Boltzmann equation in r2SCAN+U run on murdochite-type Ni6MnO8 finished: wave-like tunneling fraction of the lattice thermal conductivity at room temperature from the Boltzmann transport equation with r2SCAN+U = 2.94 %, mean relative phonon linewidth at room temperature (BTE, r2SCAN+U) = 1.59 %
r2SCAN run on La2Ir3ZnP4 in P-4m2 finished: density of states at the Fermi level = 0.33 per eV per atom
r2SCAN+rVV10 run on K2SrUTe4 in P2/m finished: principal EFG component Vzz at the Sr site = 1.51 ×10²¹ V/m², asymmetry parameter of the electric field gradient at Sr = 0.83, unsigned quadrupole coupling constant (QCC) of Sr = 11.1 MHz, highest Sr NQR frequency = 1.75 MHz
r2SCAN+rVV10 run on I-42d MgGeAs2(100) on I-42d CdGeAs2(100), fit 2 finished: ideal work of adhesion = 2.37 J m⁻², min. cross-interface atomic distance = 2.43 angstrom
a hybrid's calculation of manganese's light (HSE06 ΔSCF on r2SCAN+U's structure, scaled to measurement) run on orthorhombic calcium zirconium oxide finished: Eem(Mn²⁺) = 1.9 eV
r2SCAN+rVV10 run on I41md TaP(101) on Cm B4C(010) (remark: this method failed a lab check: work of separation) finished: ideal work of separation (W_sep) = 3.30 J m⁻²
HSE06 run on C15H14Cl2 in P-1 finished: calculated energy band gap = 4.5 eV
r2SCAN run on HfZr2TiO in P4/mmm finished: spin-orbit-corrected cohesive energy E_coh = 6.10 eV/atom
PET-MAD-S 1.6 (machine-learned potential) run on ZrTaAlC in P63mc finished: bulk modulus = 135 GPa
PBEsol run on Sr2Pt2GaGe in P4mm finished: stiffness matrix element C33 = 62.54 GPa, stiffness matrix element C44 = 24.01 GPa, Poisson's ratio (Hill) = 0.322, aggregate compressional wave velocity VP = 2.888 km/s, vt (polycrystal) = 1.480 km/s, Debye temperature from elastic wave velocities = 172.5 K
PBEsol run on Ti4RuAu in P4/mmm, ε_[001] = +2.4%, uniaxial finished: near-Fermi-level density of states (DOS, window half-width ≈ 0.2 eV) = 0.590 states/eV per atom, uniaxial stress σ (positive in tension) = 2.797 GPa
r2SCAN run on LaYNi2 in Amm2 finished: La 5d PDOS at EF (states/eV/La atom) = 0.74, La 4f PDOS at EF (states/eV/La atom) = 0.088, Y 4d PDOS at EF (states/eV/Y atom) = 0.77, Ni 3d PDOS at EF (states/eV/Ni atom) = 0.28
LDA run on B11 TiAu in P4/nmm, (100) surface, 9.9 Å film finished: near-Fermi-level density of states (DOS, window half-width ≈ 0.2 eV) = 0.950 states/eV per atom
r2SCAN+SOC run on MnAgZnIn in P4mm finished: maximum local spin moment = 3.712 μB, maximum on-site orbital magnetic moment (absolute value) = 0.007 μB
r2SCAN+U run on SrCo2(PO4)2·2H2O in C2/m finished: mean Bader effective charge QB of Sr = 1.71 e, mean Bader effective charge QB of Co = 1.47 e, mean Bader effective charge QB of H = 0.65 e, mean Bader effective charge QB of P = 3.86 e, mean Bader effective charge QB of O = -1.50 e
r2SCAN shifted to the HSE06 gap run on Ca2PdO3 in Immm finished: calculated absorption onset energy minus bandgap = 1.42 eV, direct absorption edge (α = 10 μm⁻¹) = 3.47 eV, optical absorption coefficient for vertical transitions at a wavelength of 589 nm = 0.00 per μm, photovoltaic efficiency limit of a 0.5 μm film from direct optical transitions = 1.9 %
PBEsol run on SrIr3B2 in P6/mmm finished: resistivity ρ at 300 K = 12 μΩ-cm
r2SCAN run on Co4Ni in I4/m, (101) surface plane, terminated by a half-occupied layer of Ni, with Co beneath finished: surface relaxation Δz of the outer Ni atoms (relative to the slab center, outward positive) = -0.14 angstrom
r2SCAN run on CsTcO4 in Pnma finished: electron effective mass me* along the b direction = 3.6 mₑ, conduction-band effective mass along c = 8.1 mₑ, electron m* (∥ a) = 10 mₑ
r2SCAN with HSE06 band edges run on Ag4P2S7 in C2/c, arsenic replacing sulfur, Wyck. 4e, frac. coords 0 -0.0 0.25, defect's lowest-energy growth limit finished: defect formation energy of the +1 charge state for EF at the valence band edge = 1.00 eV, defect formation energy of the 0 charge state for EF at the valence band edge = 1.46 eV, defect formation energy of the -1 charge state for EF at the valence band edge = 2.60 eV
r2SCAN run on ZrPt2 in I4/mmm finished: real relative permittivity (n² − k²) at 633 nm = 7.8, optical dielectric constant (imaginary part, 633 nm) = 12
r2SCAN run on Ti3NiAl2N in Fd-3m finished: TCR at room temperature = 0.43 % per K, resistivity ρ at T = 77 K = 5.4 μΩ-cm, 300 K resistivity of a 8 nm line along the most conductive of the three axes = 130 μΩ-cm, current-weighted MFP at room temperature = 6.5 nm, Drude relaxation time at room temperature = 27 fs, electronic contribution to the thermal conductivity at room temperature (Wiedemann–Franz law) = 10 W/m·K
r2SCAN run on PbAl2Si2O8 in C2/c finished: single-crystal elastic constant C11 = 115 GPa, single-crystal elastic constant C12 = 25.9 GPa, single-crystal elastic constant C13 = 70.1 GPa, single-crystal elastic constant C22 = 172 GPa, single-crystal elastic constant C23 = 48.8 GPa, single-crystal elastic constant C33 = 119 GPa
OFR2 run on CdPtSn2O6 in Cmmm, under 3 GPa finished: calculated energy band gap = 0.0 eV
r2SCAN run on La3Cu2Sn7 in Cmmm finished: Sn 5s orbital occupancy per atom = 1.4, mean energy of the filled tin 5s states measured from the Fermi level = -7.55 eV, Sn 5p orbital occupancy per atom = 2.7, mean energy of the filled tin 5p states measured from the Fermi level = -2.99 eV
PBEsol+SOC run on Hf2S (dihafnium sulfide) in P-3m1 finished: plasma energy ħω_p along a = 2.7 eV, Drude plasma energy ħω_p in the c direction = 4.1 eV
r2SCAN run on V4Si2N in Pbam finished: density of states at the Fermi level = 0.59 per eV per atom
r2SCAN run on monoclinic hafnium dioxide, pair made of an oxygen-site vacancy and scandium replacing hafnium finished: transition level ε(+/0) measured from the VBM = 3.23 eV, transition level ε(0/−) measured from the VBM = 3.79 eV, transition level ε(−/2−) measured from the VBM = 4.70 eV
r2SCAN+rVV10 run on NiO2F2 in P-1, ε_[010] = -1.2%, uniaxial finished: mean atomic volume = 11 Å³/atom
HSE06 run on Cm4TiO4Se4 in C2/m finished: calculated minimum direct band gap = 1.32 eV, calculated fundamental gap including spin–orbit effects = 1.18 eV
PET-OMat-S (machine-learned potential) run on Ti2FePd9 in P4/mmm finished: bulk modulus = 170 GPa
r2SCAN run on NaAgCdF4 in Imma finished: mean Bader effective charge QB of Na = 0.90 e, mean Bader effective charge QB of Ag = 0.75 e, mean Bader effective charge QB of Cd = 1.48 e, mean Bader effective charge QB of F = -0.78 e